| formula | symmetry | case | measured | functional | result |
|---|---|---|---|---|---|
| orthorhombic Ca₂IrPdSn₄ | Amm2, #38 | - | - | DFT (r2SCAN) | absorption of a small sphere in water (400 to 700 nm) 17 μm²/μm³; absorption of a small sphere in water (700 to 1350 nm) 7.3 μm²/μm³ |
| delta′-Ti₂N | - | (001) plane strained biaxially by +2%, remaining dimensions unchanged | - | DFT-PBEsol | lowest optical phonon at the zone centre (negative if imaginary) 214.8 cm⁻¹ |
| trigonal Be₃Hg₂ZnSe₆ | P3m1, #156 | using the Be₃Hg₂ZnS₆ cell parameters | - | DFT-PBEsol | lowest optical phonon at the zone centre (negative if imaginary) -32.36 cm⁻¹ |
| Mn₃SnN antiperovskite | - | - | ordered moment 2.5 μB (powder, for Mn, 250 K, neutron diffraction) | DFT (r2SCAN) | density of states within about 0.4 eV of the Fermi level 0.698 states/eV per atom; spin polarisation near the Fermi level -56.68 %; largest spin moment on one atom 3.321 μB |
| CsCl-type ErAu | - | - | - | DFT-PBE | formation energy -0.9 eV/atom |
| trigonal BaGaGeH | P3m1, #156 | - | - | DFT (r2SCAN) | formation energy -0.6 eV/atom |
| rhombohedral Y₆AmO₁₂ | R-3, #148 | - | - | DFT (r2SCAN) | sizes of spin moments (with spin-orbit coupling, Am) 3.01 μB; net spin moment (with spin-orbit coupling) 2.86 μB per formula unit |
| Hg3OCl2 | P-1 | - | - | r²SCAN + spin-orbit coupling | valence spin splitting 0.00 meV; valence spin splitting coefficient α 0.00 eV Å; conduction spin splitting 0.00 meV; conduction spin splitting coefficient α 0.00 eV Å |
| hexagonal InGaSe₃ | P6₃/mmc, #194 | - | - | DFT-PBEsol | lowest optical phonon at the zone centre (negative if imaginary) -119.2 cm⁻¹ |
| cubic Si₆₄Se | P-43m, #215 | - | - | DFT (r2SCAN) | field gradient Vzz (Se) 0.00 ×10²¹ V/m² |
| Pmc21 AlInN2(110) [wurtzite (10-10)] on P21/c GeS2(001) | - | - | - | r²SCAN+rVV10 | work of separation 0.62 J/m²; shortest distance across 1.90 Å; interface dipole -0.05 eV |
| hexagonal La2O3 | P-3m1 | -2% biaxial strain in the (11-20) plane | unstrained La2O3 (Ia-3): volume 18.62 Å³/atom (diffraction) | PET-OMat-S (machine-learned potential) | volume 16 Å³/atom |